SrAu2Zn2 (P4/nmm) (on the lattice of SrAu2Al2) was studied in hybrid DFT (HSE06), where its bulk modulus equals 72 GPa.
Within DFT (r2SCAN), Gd₂Cu₂In (P4/mbm) is found to have a bulk modulus of 75 GPa.
Within r²SCAN+D4, NiAs-type TiSe (P63/mmc) is found to have a bulk modulus of 83 GPa.
Within DFT (r2SCAN), Sc₂Pt₉Zn (P4/mmm) is found to have a bulk modulus of 223 GPa.
CsErSe₂ (R3̄m) was studied in MACE-MPA-0 (machine-learned potential), where its bulk modulus equals 35 GPa.
Measurements on ScBO3 (R-3c) find a bulk modulus of 166 GPa (synchrotron powder XRD in a diamond anvil cell at room temperature). calcite-type ScBO₃ was studied in DFT (r2SCAN), where its bulk modulus equals 176 GPa.
NH₅VSe₂O₇ (P2₁/m) was studied in r²SCAN+U, where its bulk modulus equals 39 GPa.
orthorhombic KMgCl₃ was studied in DFT (r2SCAN), where its bulk modulus equals 35 GPa.
Within DFT-PBEsol, TaNb₅ (C2/m) is found to have a bulk modulus of 186 GPa.
Sm₃Ru₄Ge₁₃ (Pm3̄n) was studied in DFT (r2SCAN), where its bulk modulus equals 119 GPa.
Y₄CN (Imma) was studied in DFT (r2SCAN), where its bulk modulus equals 79 GPa.
HfZr₃O (Pm3̄m) was studied in DFT (r2SCAN), where its bulk modulus equals 135 GPa.
Within DFT (r2SCAN), Hf₂CrAl₃ (R3̄m) is found to have a bulk modulus of 123 GPa.
Within r²SCAN+rVV10, La2O2Te (I4/mmm) is found to have a bulk modulus of 75 GPa.
Experiment gives LaB6 (Pm-3m) a bulk modulus of 170 GPa (200 K, from elastic constants). Within r²SCANh, LaB6 (Pm-3m) is found to have a bulk modulus of 183 GPa.
Within DFT (r2SCAN), CaLa₂B₁₀O₁₉ (C2) is found to have a bulk modulus of 116 GPa.
As measured, V (Im-3m) has a bulk modulus of 161.9 GPa (isothermal). Within DFT (r2SCAN), body-centered cubic V is found to have a bulk modulus of 194 GPa.
La₃Co₂Ga₃ (C2/m) was studied in DFT-PBEsol, where its bulk modulus equals 71 GPa.
Sr₂MgUO₆ (P2₁/c) was studied in DFT (r2SCAN), where its bulk modulus equals 120 GPa.
SrMnAsF (P4/nmm) was studied in DFT (r2SCAN), where its bulk modulus equals 58 GPa.
YZr₄O₉ (P1) was studied in DFT (r2SCAN), where its bulk modulus equals 191 GPa.
Within r²SCAN+rVV10, RbPtSn₂ (Cmcm) is found to have a bulk modulus of 37 GPa.
Measurements on FeSiO3 (Pbca) find a bulk modulus of 101 GPa (ferrosilite, 298 K, adiabatic, Voigt-Reuss-Hill average). Within r²SCAN+U, FeSiO₃ (Pbca) is found to have a bulk modulus of 93 GPa.
NbO(AsO₄) (Pna2₁) was studied in DFT (r2SCAN), where its bulk modulus equals 56 GPa.
CdIn₄As₄S (R3m) was studied in r²SCAN+rVV10, where its bulk modulus equals 60 GPa.
Cu2GaTe2Se (Cc) was studied in r²SCAN+rVV10, where its bulk modulus equals 65 GPa.
Gd₇Ni₈AlO₁₆ (P1̄) was studied in DFT (r2SCAN), where its bulk modulus equals 109 GPa.
Within DFT (r2SCAN), Zr₃Ni₂PdAl₃ (P6̄2m) is found to have a bulk modulus of 147 GPa.
Within DFT (r2SCAN), CaB6O10 (P213) is found to have a bulk modulus of 89 GPa.
Fe₂MoO₄ (C2/m) was studied in r²SCAN+U, where its bulk modulus equals 183 GPa.
Within r²SCAN+rVV10, Mn₃AgAsTe₂ (Imm2) is found to have a bulk modulus of 28 GPa.
Within DFT (r2SCAN), Y₃O₂F₅ (Pnma) is found to have a bulk modulus of 109 GPa.